First-principles data

Cl1 Rh1 Te1 (C2/m) / HSE06 hybrid DFT / calculated smallest direct band-gap energy E_g,dir 1.73 eV; vs experiment: band gap 0.7 eV (295 K, transmission EELS excitation onset)
As2 Os1 Pd1 Se2 (P2₁) / HSE06 hybrid DFT / calculated smallest direct band-gap energy E_g,dir 0.98 eV
Ga3 K2 (I4/mmm) / HSE06 hybrid DFT / calculated smallest direct band-gap energy E_g,dir 0.87 eV
Al1 Li3 O4 Rb2 (Ibam) / HSE06 hybrid DFT / calculated smallest direct band-gap energy E_g,dir 5.89 eV
Cl6 Li2 Pb1 (R3) / HSE06 hybrid DFT / calculated smallest direct band-gap energy E_g,dir 2.71 eV
Cl3 I3 La1 Y1 (P6̄) / r2SCANh / calculated smallest direct band-gap energy E_g,dir 3.58 eV / ρ_calc 4.79 g/cc / E_compound − E_competing phases 85 meV per atom
cubic CdO2 (Pa-3) / HSE06 hybrid DFT / calculated smallest direct band-gap energy E_g,dir 3.20 eV
SmThN2Cl (P3m1) / r2SCAN meta-GGA (remark: 4f levels left out) / calculated smallest direct band-gap energy E_g,dir 2.02 eV
F6 H1 Li5 (C2) / HSE06 hybrid DFT / calculated smallest direct band-gap energy E_g,dir 10.19 eV / ρ_calc 2.41 g/cc / E_compound − E_competing phases 63 meV per atom
ordered Mg₀.₅Zn₀.₅Te (Pmn2₁) / HSE06 hybrid DFT / calculated smallest direct band-gap energy E_g,dir 2.71 eV
Cs1 O2 Sc1 (P6₃/mmc) / HSE06 hybrid DFT / calculated smallest direct band-gap energy E_g,dir 4.39 eV / ρ_calc 5.44 g/cc / E_compound − E_competing phases 145 meV per atom
O7 Si2 Tl2 (C2/m) / HSE06 hybrid DFT / calculated smallest direct band-gap energy E_g,dir 3.18 eV